Calculated properties

Zn2PdSrSi (No. 44) by DFT-r2SCAN -> width of the hyperbolic region 0.00 eV, average interband contribution to Im(ε) in the 800–2500 nm range 23
In2Zn2Se5 (No. 160) by r2SCAN+rVV10 -> exfoliation energy (E_exf) 47.0 meV Å⁻², energy cost per atom of exfoliating a layer 73 meV/atom, exfoliation energy E_exf referenced to a more stable stacking sequence 50.7 meV Å⁻², N(EF) of the monolayer 0.17 per eV per atom, energy overlap between the valence and conduction bands of a single layer 0.28 eV
yttrium scandate(101) surface (No. 73), ScO2-terminated, with O beneath, from the bulk band edges by DFT-r2SCAN -> CBM depth below vacuum 0.7 eV
PtZrS2Te2 (No. 156) by r2SCAN+rVV10 -> C44 7.20 GPa, Poisson's ratio νH in the Hill approximation 0.277
TaMnCoIr (Pmmm) by DFT-r2SCAN -> density of states at the Fermi energy 0.44 per eV per atom
NdLa2Rb3S6 (No. 12) by r2SCAN+rVV10 -> mean atoms-in-molecules (AIM) basin volume for Rb 28.3 Å^3, mean atoms-in-molecules (AIM) basin volume for La 21.5 Å^3, mean atoms-in-molecules (AIM) basin volume for Nd 19.5 Å^3, mean atoms-in-molecules (AIM) basin volume for S 35.3 Å^3
Pd2Fe (No. 141) by DFT-r2SCAN -> magnetic moment per atom 1.3 μB/atom
bismuth telluride iodide (No. 156) by DFT-PBEsol -> unit-cell parameter a 4.338 Å, length of lattice vector c 6.874 Å [observed: a = 4.336, c = 6.84 Å]
cubic barium tin oxide by DFT-r2SCAN -> shear modulus 103 GPa, elastic modulus 253 GPa, Poisson ratio 0.23, density 7.16 g/cm³, hydrostatic bulk modulus 159 GPa, universal anisotropic index 0.00 [observed: shear modulus = 99.9 GPa (cubic, ceramic, 298 K, about 95% dense), Young's modulus = 244 GPa (cubic, ceramic), Poisson's ratio = 0.22 (cubic, ceramic), density = 7.23 g/cm³ (cubic perovskite, calculated from measured lattice constant), bulk modulus = 145.87 GPa (ceramic, 298 K, 95% dense, derived from measured E and G)]
GeHf3C3Sn (No. 38) by DFT-HSE06 -> computed band gap 0.0 eV
V3GeC (No. 63) by DFT-r2SCAN (remark: metallic, and in good metals electrons carry most of the heat) -> κel at 300 K from the Wiedemann–Franz relation 14 W m-1 K-1, bulk/shear modulus ratio 2.02, vl 7.29 km s⁻¹, shear wave velocity 3.98 km s⁻¹, average speed of sound 4.44 km s⁻¹, Debye temp. 579 K, minimum lattice thermal conductivity 1.6 W m-1 K-1
ZrLiSe2 (No. 164) by r2SCAN+rVV10 -> density 5.34 g/cm³, energy above the convex hull of competing phases 17 meV/atom, atomisation energy per atom 4.81 eV/atom, DOS at EF 0.39 per eV per atom